Experimental results

NaNbO3 (Pmc21, for ⁹³Nb, by nuclear magnetic resonance, for Nb) | experimental | quadrupole coupling 20 MHz
NaReO4 (I41/a, for ¹⁸⁷Re, at 291.8 K, by nuclear quadrupole resonance, on a powder, for Re) | experimental | quadrupole coupling 285 MHz